compound; symmetry; method; remark; result; experiment
yttrium sesquichloride; C2/m, monoclinic; r2SCAN+rVV10; -; "high-frequency edge of the phonon DOS 279 cm^-1; highest long-wavelength LO phonon frequency ω_LO 269 cm^-1; average phonon frequency ⟨ω⟩ 167 cm^-1; Debye temperature from the mean phonon frequency 321 K; largest phonon band gap 0 cm^-1; zero-point energy 31.1 meV per atom"; -
K2FeF5; C2/m, monoclinic; r2SCAN+U; -; "high-frequency edge of the phonon DOS 567 cm^-1; highest long-wavelength LO phonon frequency ω_LO 567 cm^-1; average phonon frequency ⟨ω⟩ 232 cm^-1; Debye temperature from the mean phonon frequency 445 K; largest phonon band gap 65 cm^-1; zero-point energy 43.1 meV per atom"; -
BaAg2VSeS3; P1, triclinic; r2SCAN meta-GGA; may be too low, without LO-TO splitting; high-frequency edge of the phonon DOS 451 cm^-1; -
CaSn; Cmcm, orthorhombic; r2SCAN meta-GGA; -; "high-frequency edge of the phonon DOS 184 cm^-1; average phonon frequency ⟨ω⟩ 124 cm^-1; Debye temperature from the mean phonon frequency 237 K; largest phonon band gap 18 cm^-1; zero-point energy 23.0 meV per atom; constant-volume specific heat capacity at 298 K 0.304 J g⁻¹ K⁻¹"; -
SnW2O8; P2/c, monoclinic; r2SCAN meta-GGA; -; "high-frequency edge of the phonon DOS 977 cm^-1; highest long-wavelength LO phonon frequency ω_LO 977 cm^-1; average phonon frequency ⟨ω⟩ 412 cm^-1; Debye temperature from the mean phonon frequency 790 K; largest phonon band gap 83 cm^-1; zero-point energy 76.6 meV per atom"; -
SrVHTeO6; P2_1/c, monoclinic; r2SCAN meta-GGA; -; "high-frequency edge of the phonon DOS 3203 cm^-1; highest long-wavelength LO phonon frequency ω_LO 3203 cm^-1; average phonon frequency ⟨ω⟩ 482 cm^-1; Debye temperature from the mean phonon frequency 925 K; largest phonon band gap 1911 cm^-1; zero-point energy 89.7 meV per atom"; -
PrCrO3; Pnma; r2SCAN+U; -; "high-frequency edge of the phonon DOS 727 cm^-1; average phonon frequency ⟨ω⟩ 350 cm^-1; Debye temperature from the mean phonon frequency 672 K; largest phonon band gap 94 cm^-1; zero-point energy 65.2 meV per atom; constant-volume specific heat capacity at 298 K 0.400 J g⁻¹ K⁻¹"; -
DyAl3(BO3)4; R32; r2SCAN meta-GGA; -; "high-frequency edge of the phonon DOS 1468 cm^-1; highest long-wavelength LO phonon frequency ω_LO 1468 cm^-1; average phonon frequency ⟨ω⟩ 585 cm^-1; Debye temperature from the mean phonon frequency 1123 K; largest phonon band gap 199 cm^-1; zero-point energy 108.9 meV per atom"; -
Ba2TiSe4; I4/mmm, tetragonal; r2SCAN+rVV10; "has imaginary modes; may be too low, without LO-TO splitting"; high-frequency edge of the phonon DOS 283 cm^-1; -
Tb3ReO7; Amm2, orthorhombic; r2SCAN meta-GGA; -; "high-frequency edge of the phonon DOS 812 cm^-1; average phonon frequency ⟨ω⟩ 325 cm^-1; Debye temperature from the mean phonon frequency 623 K; largest phonon band gap 26 cm^-1; zero-point energy 60.4 meV per atom; constant-volume specific heat capacity at 298 K 0.281 J g⁻¹ K⁻¹"; -
Lu2Zr2O7; C2/m, monoclinic; r2SCAN meta-GGA; -; "high-frequency edge of the phonon DOS 934 cm^-1; highest long-wavelength LO phonon frequency ω_LO 934 cm^-1; average phonon frequency ⟨ω⟩ 331 cm^-1; Debye temperature from the mean phonon frequency 634 K; largest phonon band gap 82 cm^-1; zero-point energy 61.5 meV per atom"; -
scheelite-type BaMoO4; I41/a; r2SCAN meta-GGA; -; "high-frequency edge of the phonon DOS 912 cm^-1; highest long-wavelength LO phonon frequency ω_LO 912 cm^-1; average phonon frequency ⟨ω⟩ 342 cm^-1; Debye temperature from the mean phonon frequency 657 K; largest phonon band gap 408 cm^-1; zero-point energy 63.7 meV per atom"; Debye temperature = 295 K (calorimetric, relaxation calorimetry at very low temperatures)
horváthite-(Y) (NaY(CO3)F2); -; r2SCAN meta-GGA; -; "high-frequency edge of the phonon DOS 1653 cm^-1; highest long-wavelength LO phonon frequency ω_LO 1653 cm^-1; average phonon frequency ⟨ω⟩ 432 cm^-1; Debye temperature from the mean phonon frequency 828 K; largest phonon band gap 306 cm^-1; zero-point energy 80.3 meV per atom"; -
vacancy-ordered double perovskite Cs2TeCl6; Fm-3m; r2SCAN+rVV10; -; "high-frequency edge of the phonon DOS 291 cm^-1; highest long-wavelength LO phonon frequency ω_LO 290 cm^-1; average phonon frequency ⟨ω⟩ 122 cm^-1; Debye temperature from the mean phonon frequency 233 K; largest phonon band gap 76 cm^-1; zero-point energy 22.6 meV per atom"; -
ordered MgTe0.75S0.25; Pmm2, orthorhombic; r2SCAN+rVV10; -; "high-frequency edge of the phonon DOS 356 cm^-1; highest long-wavelength LO phonon frequency ω_LO 356 cm^-1; average phonon frequency ⟨ω⟩ 180 cm^-1; Debye temperature from the mean phonon frequency 345 K; largest phonon band gap 17 cm^-1; zero-point energy 33.5 meV per atom"; -
K2Mn3(HPO3)4; R-3m; r2SCAN+U; -; "high-frequency edge of the phonon DOS 2500 cm^-1; average phonon frequency ⟨ω⟩ 584 cm^-1; Debye temperature from the mean phonon frequency 1121 K; largest phonon band gap 1303 cm^-1; zero-point energy 108.7 meV per atom; constant-volume specific heat capacity at 298 K 0.699 J g⁻¹ K⁻¹"; -
YSc3O6; P2_1/m, monoclinic; r2SCAN meta-GGA; -; "high-frequency edge of the phonon DOS 717 cm^-1; highest long-wavelength LO phonon frequency ω_LO 717 cm^-1; average phonon frequency ⟨ω⟩ 359 cm^-1; Debye temperature from the mean phonon frequency 689 K; largest phonon band gap 0 cm^-1; zero-point energy 66.8 meV per atom"; -
RbErO2; R-3m, rhombohedral; r2SCAN meta-GGA; -; "high-frequency edge of the phonon DOS 522 cm^-1; highest long-wavelength LO phonon frequency ω_LO 507 cm^-1; average phonon frequency ⟨ω⟩ 243 cm^-1; Debye temperature from the mean phonon frequency 467 K; largest phonon band gap 36 cm^-1; zero-point energy 45.3 meV per atom"; -
2H-CuAlO2; P63/mmc; r2SCAN meta-GGA; -; "high-frequency edge of the phonon DOS 881 cm^-1; highest long-wavelength LO phonon frequency ω_LO 881 cm^-1; average phonon frequency ⟨ω⟩ 420 cm^-1; Debye temperature from the mean phonon frequency 806 K; largest phonon band gap 0 cm^-1; zero-point energy 78.1 meV per atom"; -
BaUO2(PO4)F; P21/c; r2SCAN meta-GGA; -; "high-frequency edge of the phonon DOS 1143 cm^-1; average phonon frequency ⟨ω⟩ 390 cm^-1; Debye temperature from the mean phonon frequency 748 K; largest phonon band gap 196 cm^-1; zero-point energy 72.5 meV per atom; constant-volume specific heat capacity at 298 K 0.352 J g⁻¹ K⁻¹"; -
YCuZnP2; P3m1, trigonal; r2SCAN meta-GGA; -; "high-frequency edge of the phonon DOS 355 cm^-1; highest long-wavelength LO phonon frequency ω_LO 349 cm^-1; average phonon frequency ⟨ω⟩ 193 cm^-1; Debye temperature from the mean phonon frequency 371 K; largest phonon band gap 37 cm^-1; zero-point energy 35.9 meV per atom"; -
CrP2Se6; R3, rhombohedral; r2SCAN+rVV10; -; "high-frequency edge of the phonon DOS 496 cm^-1; average phonon frequency ⟨ω⟩ 189 cm^-1; Debye temperature from the mean phonon frequency 362 K; largest phonon band gap 98 cm^-1; zero-point energy 35.1 meV per atom; constant-volume specific heat capacity at 298 K 0.348 J g⁻¹ K⁻¹"; -
LaAgSe2; P2_1/c, monoclinic; r2SCAN+rVV10; -; "high-frequency edge of the phonon DOS 207 cm^-1; highest long-wavelength LO phonon frequency ω_LO 207 cm^-1; average phonon frequency ⟨ω⟩ 115 cm^-1; Debye temperature from the mean phonon frequency 220 K; largest phonon band gap 0 cm^-1; zero-point energy 21.3 meV per atom"; -
Y3AuO6; P-1, triclinic; r2SCAN meta-GGA; -; "high-frequency edge of the phonon DOS 686 cm^-1; highest long-wavelength LO phonon frequency ω_LO 686 cm^-1; average phonon frequency ⟨ω⟩ 326 cm^-1; Debye temperature from the mean phonon frequency 626 K; largest phonon band gap 0 cm^-1; zero-point energy 60.7 meV per atom"; -
MgHg2Cd2Te5; I-4m2, tetragonal; r2SCAN+rVV10; -; "high-frequency edge of the phonon DOS 280 cm^-1; highest long-wavelength LO phonon frequency ω_LO 280 cm^-1"; -
calcium sulfate; P6_422, hexagonal; r2SCAN meta-GGA; -; "high-frequency edge of the phonon DOS 1231 cm^-1; highest long-wavelength LO phonon frequency ω_LO 1231 cm^-1; average phonon frequency ⟨ω⟩ 488 cm^-1; Debye temperature from the mean phonon frequency 937 K; largest phonon band gap 337 cm^-1; zero-point energy 90.8 meV per atom"; -
Mg2Cd2TeSe3; C2; r2SCAN+rVV10; -; "high-frequency edge of the phonon DOS 313 cm^-1; highest long-wavelength LO phonon frequency ω_LO 313 cm^-1; average phonon frequency ⟨ω⟩ 151 cm^-1; Debye temperature from the mean phonon frequency 290 K; largest phonon band gap 64 cm^-1; zero-point energy 28.1 meV per atom"; -
KPuO2(CO3); P6_3/mmc, hexagonal; r2SCAN meta-GGA; -; "high-frequency edge of the phonon DOS 1537 cm^-1; highest long-wavelength LO phonon frequency ω_LO 1537 cm^-1; average phonon frequency ⟨ω⟩ 451 cm^-1; Debye temperature from the mean phonon frequency 864 K; largest phonon band gap 385 cm^-1; zero-point energy 83.8 meV per atom"; -
Ba2CoTeO6; Fm-3m, cubic; r2SCAN+U; -; "high-frequency edge of the phonon DOS 709 cm^-1; average phonon frequency ⟨ω⟩ 302 cm^-1; Debye temperature from the mean phonon frequency 579 K; largest phonon band gap 51 cm^-1; zero-point energy 56.1 meV per atom; constant-volume specific heat capacity at 298 K 0.365 J g⁻¹ K⁻¹"; -
HfRuIrGa; F-43m, cubic; r2SCAN meta-GGA; may be too low, without LO-TO splitting; high-frequency edge of the phonon DOS 236 cm^-1; -
Sr10FeRu4O20; I4/m, tetragonal; r2SCAN+U; may be too low, without LO-TO splitting; high-frequency edge of the phonon DOS 762 cm^-1; -
InAlTe2; I4/mcm; r2SCAN+rVV10; "has imaginary modes; may be too low, without LO-TO splitting"; high-frequency edge of the phonon DOS 347 cm^-1; -